Calculated properties

| Formula | Symmetry | System | experimental value | Method | Result |
|---|---|---|---|---|---|
| trigonal Bi2Sr5Te2Se6 | P-3m1 | - | - | HSE06, with r2SCAN's spin-orbit correction | calculated band gap in the cell 0.43 eV |
| hexagonal CrLaGe3 | P6_3/mmc | - | - | DFT-r2SCAN | thermal expansion at 300 K (a) 14.4 ppm/K; thermal expansion at 300 K (b) 14.4 ppm/K; thermal expansion at 300 K (c) 17.3 ppm/K |
| Ruddlesden-Popper ZrBa2O4 | I4/mmm | Sc_Ba, 1/10 substitution | - | DFT-HSE06 | calculated widest gap near the Fermi level 4.589 eV; calculated gap between filled and empty levels 0.000 eV |
| hexagonal Pd6Sr2P3 | P-62m | - | - | DFT-r2SCAN | unscreened plasma energy of free electrons 2.76 eV; least unscreened plasma energy over polarisations 2.50 eV; lowest plasmon 13.74 eV; sunlight absorbed by an opaque piece 47 %; daylight through a 10 nm film 27 %; width of hyperbolic range 0.00 eV |
| rhombohedral Al2Zn2Pd3 | R-3m | - | - | DFT-r2SCAN | field gradient Vzz (Zn) -4.45 ×10²¹ V/m²; field gradient's asymmetry (Zn) 0.00; quadrupole coupling size (Zn) 13.1 MHz; highest NQR line (Zn) 3.94 MHz; field gradient Vzz (Al) 2.71 ×10²¹ V/m²; field gradient's asymmetry (Al) 0.00 |
| triclinic C15H10ClNOS2 | P-1 | - | - | r2SCAN+rVV10 | volume 11.0 Å³ per atom |
| monoclinic Fe2O5P | C2/c | - | volume 11.10 Å³/atom (diffraction) | r2SCAN+U | volume 11.2 Å³ per atom |
| hexagonal MoN2 | P6_3/mmc | - | - | HSE06 + SOC | undoped conductivity over relaxation time (a, 900 K) 0.0020 ×10¹⁸ per Ω m s; undoped conductivity over relaxation time (c, 900 K) 0.0010 ×10¹⁸ per Ω m s |
| InGa7P6Sb2 | Pm | neutral P-on-Sb antisite (next to 4 Ga), 32-atom cell | - | DFT (LDA) | calculated widest gap near the Fermi level 0.349 eV; calculated gap between filled and empty levels 0.349 eV |
| monoclinic ThCdNa2S4 | P2/m | - | - | DFT-r2SCAN | volume 23.2 Å³ per atom |
| trigonal CaSb4Te7 | P-3m1 | - | - | HSE06+D3 | net moment 0.00 μB per atom |
| tetragonal MgCaSi | P4/nmm | - | - | DFT-r2SCAN | hole mass (in the ab plane) 0.23 m_e; hole mass (along c) 21 m_e |
| orthorhombic Sn2Zr5Si2 | Cmce | - | - | DFT-r2SCAN | states at the Fermi level 0.59 per eV per atom |
| pyrochlore Pt2Tl2O7 | - | - | - | DFT-r2SCAN | density 11.44 g/cm³; energy above competing phases -155 meV/atom; cohesive energy 4.07 eV/atom |
| orthorhombic Cu2Fe3Ni3 | Cmmm | - | - | DFT-r2SCAN | density of states within about 0.2 eV of the Fermi level 0.633 states/eV per atom; spin polarisation near the Fermi level -57.43 %; largest spin moment on one atom 3.095 μB |
| Sc2Ga3Al | P63/mmc | - | - | DFT-r2SCAN | electrons per atom (filled shells, Sc 3d) 1.9; band centre from the Fermi level (filled shells, Sc 3d) -1.58 eV; electrons per atom (filled shells, Ga 4s) 1.0; band centre from the Fermi level (filled shells, Ga 4s) -6.95 eV; electrons per atom (filled shells, Ga 4p) 2.4; band centre from the Fermi level (filled shells, Ga 4p) -3.75 eV |
| trigonal V2HfBaO8 | P-3m1 | - | - | r2SCAN + SOC | valence spin splitting 0.00 meV; valence spin splitting coefficient α 0.00 eV Å; conduction spin splitting 0.00 meV; conduction spin splitting coefficient α 0.00 eV Å |
| tetragonal TiMgCu2S4 | I-42m | Ni_Mg, optimal growth conditions for forming the defect | - | r2SCAN with HSE06 band edges | formation energy with Fermi level at valence band top (charge 0) 0.44 eV; formation energy with Fermi level at valence band top (charge -1) 1.70 eV; formation energy with Fermi level at valence band top (charge -2) 3.86 eV |
| Mg2ScS3 | P-3m1 | - | - | DFT-r2SCAN | volume 17.6 Å³ per atom |
| hexagonal Bi2RuSc6 | P-62m | - | - | DFT-r2SCAN | states at Fermi level with spin-orbit coupling 0.70 per eV per atom |
| Rb2CuBr3 | Pnma | (100) surface, ending in Rb over Br and Br, from the bulk band edges | - | r2SCAN+rVV10 | surface ionization energy 3.64 eV |
| monoclinic MnMg2SbO6 | P2_1/m | - | - | r2SCAN+U | shear modulus 81.1 GPa; Young's modulus 209 GPa; Poisson ratio 0.29; density 5.13 g/cm³; hydrostatic bulk modulus 164 GPa; universal anisotropy index 0.40 |
| cubic BiPdLa | F-43m | - | - | r2SCAN+rVV10 | energy of formation -1.09 eV per atom |
| β-Nb2N | P-31m | - | formation enthalpy -255.6 kJ/mol (298.15 K, combustion bomb calorimetry) | DFT-PBEsol | energy of formation -1.07 eV per atom |